Simulation summary

[DFT-PBEsol] Cs2Au2I5Br (space group Fmm2): volume = 39 Å³/atom
[Boltzmann equation in r²SCAN] InGaAsP (space group R3m): share of the lattice thermal conductivity that is tunnelling between modes at 300 K by the Boltzmann equation in r2SCAN = 0.00 %, ratio of the best direction's lattice thermal conductivity to the worst's at 300 K by the Boltzmann equation in r2SCAN = 1.03, lattice thermal conductivity in its worst direction at 300 K by the Boltzmann equation in r2SCAN = 21.10 W/(m K), mean width of the phonons, as a share of their frequency, at 300 K by the Boltzmann equation in r2SCAN = 1.00 %, mean lattice thermal conductivity in r2SCAN at 300 K = 21.5 W/(m K)
[r²SCAN + SOC] TbCuPb (space group P63mc) (remark: The undoped crystal's own electrons and holes change the coefficient by 10 μV/K or more up to 10²⁰ per cm³ at 300 K, up to 10²⁰ at 600 K and up to 10²¹ at 900 K, and the second set's often at heavier doping and lower temperature too. Those values, of which some even have their sign reversed, hang on the overlap, and on giving electrons and holes the same relaxation time. r2SCAN can close a real gap. In the DFT code and without spin-orbit coupling, HSE06 gives these bands no gap): undoped conductivity over relaxation time (a, 300 K) = 87 ×10¹⁸ per Ω m s, undoped conductivity over relaxation time (a, 600 K) = 87 ×10¹⁸ per Ω m s, undoped conductivity over relaxation time (a, 900 K) = 87 ×10¹⁸ per Ω m s, undoped conductivity over relaxation time (c, 300 K) = 30 ×10¹⁸ per Ω m s, undoped conductivity over relaxation time (c, 600 K) = 32 ×10¹⁸ per Ω m s, undoped conductivity over relaxation time (c, 900 K) = 34 ×10¹⁸ per Ω m s
[DFT (r2SCAN)] MnCu4Au intermetallic (space group F-43m): states at the Fermi level = 0.39 per eV per atom
[DFT (r2SCAN)] Y2Co15Cu2 intermetallic (space group R-3m): site moments (Y) = -0.23 μB, site moments (Cu) = 0.04 μB
[r²SCAN+U] copper iron aluminum oxide (CuFeAlO4) (space group P4_122): mean phonon frequency = 379 cm-1, Debye temperature of the mean phonon frequency = 727 K, widest phonon gap = 21 cm-1, zero point energy = 70.5 meV/atom, isochoric specific heat at 298 K = 0.619 J/(g K)
[HISS] C18H10Cl2O2S2 (space group P-1), -3.6% uniaxial deformation along [100], cell otherwise fixed: computed band gap = 2.2 eV; vs observed: unstrained C18H10Cl2O2S2 (P-1): optical gap 2.08 eV (295 K, optical spectroscopy)
[r²SCAN+U+rVV10] rubidium iron bromide (Rb2Fe2Br7) (space group P1): Curie Weiss temperature = -58 K
[DFT (r2SCAN)] Ba2As6O11 (space group P1): energy above hull = 0.0 meV/atom, cohesive energy = 4.56 eV/atom, density = 4.65 g/cm³
[DFT (r2SCAN)] MgIr4Al3 intermetallic (space group P4/mmm) (remark: metallic, and in good metals electrons carry most of the heat): bulk over shear modulus = 1.67, longitudinal sound speed = 5.56 km/s, transverse sound speed = 3.21 km/s, mean sound speed = 3.56 km/s, Debye temperature = 444 K, minimum lattice thermal conductivity = 1.2 W/(m K)
[hybrid DFT (HSE06)] Y2AuCu (space group P4/mmm): density of states within about 0.2 eV of the Fermi level = 0.511 states/eV per atom, mean Fermi velocity = 5.934 10⁵ m/s, shear modulus (Hill average) = 36.03 GPa, Young's modulus (Hill average) = 93.85 GPa, elastic constant C11 = 126.5 GPa, elastic constant C12 = 54.81 GPa
[DFT (r2SCAN)] tantalum molybdenum carbide (TaMoC) (space group P4/nmm): plasma energy = 6.0 eV, root mean square Fermi speed = 0.54 ×10⁶ m/s, states of both spins at Fermi level = 0.61 per eV per atom, electron phonon coupling lambda = 1.17, transport electron phonon coupling = 1.26, phonon energy below which half of the transport coupling lies = 16 meV
[hybrid DFT (HSE06)] Sc3Ag2Ga4 intermetallic (space group C2/m), (110) face, t_film = 11.8 Å: work function = 3.6 eV
[DFT (r2SCAN)] YAl2Ge2 (space group P-3m1): mean on site force constant (Y) = 90 N/m, mean on site force constant (Al) = 108 N/m, mean on site force constant (Ge) = 142 N/m
[r²SCAN+rVV10] NpTeCl9 (space group P-1): field gradient's asymmetry (Te) = 0.04
[r²SCAN + SOC] PdPt2 intermetallic (space group I4/mmm): magnetic anisotropy constant = 0.98 MJ/m³, magnetic anisotropy energy = 0.093 meV per magnetic atom, magnetic anisotropy field = 10 T, magnetic hardness parameter = 4.69, bound on the energy product = 11 kJ/m³, spin magnetisation = 0.24 T
[r²SCAN shifted to the HSE06 gap] Sc(BH4)3 (space group Fm-3c): refractive index at long wavelengths = 1.75, electronic permittivity = 3.06, refractive index at 589 nm = 1.79, Abbe number = 24, onset of direct absorption at 1 per μm = 4.93 eV, computed onset above band gap = 0.00 eV
[DFT (r2SCAN)] BaCuSi2P3 (space group P2_1/m): rms displacement along one axis at 298 K (Ba) = 0.120 Å, rms displacement along one axis at 298 K (Cu) = 0.134 Å, rms displacement along one axis at 298 K (Si) = 0.092 Å, rms displacement along one axis at 298 K (P) = 0.098 Å
[r²SCAN+rVV10] Ca3Pm3TlGeN2 (space group R-3m), (01-12) surface: surface energy = 1.1 J/m2
[SevenNet-l3i5 (machine-learned potential)] TaMo2SiC4 (space group P3m1) (remark: doubtful: it relaxed to a cell whose proportions differ from the given one's by over 8%): lowest optical phonon at the zone centre (negative if imaginary) = 63.02 cm⁻¹
[DFT (r2SCAN)] BaNi3Sb2 (space group C2/m): field gradient Vzz (Ba) = -6.13 ×10²¹ V/m², field gradient's asymmetry (Ba) = 0.30, quadrupole coupling size (Ba) = 35.0 MHz, highest NQR line (Ba) = 17.8 MHz
[r²SCAN+rVV10] niobium rhodium sulfide (NbRhS4) (space group Pmn2_1): mean electron mass = 1.40 m_e
[DFT (r2SCAN)] Ca6Pd2In intermetallic (space group Immm): plasma frequency = 2.41 eV, rms Fermi velocity = 3.29 ×10⁵ m/s, resistivity times mean free path = 31.2 ×10⁻¹⁶ Ω m², lowest plasma frequency = 1.82 eV, highest plasma frequency = 3.01 eV, resistivity times mean free path along best axis = 22.7 ×10⁻¹⁶ Ω m²
[r²SCAN+rVV10] Sr3LaP3 (space group P213), (210) surface, ending in 2 Sr over P: surface energy = 1.1 J/m2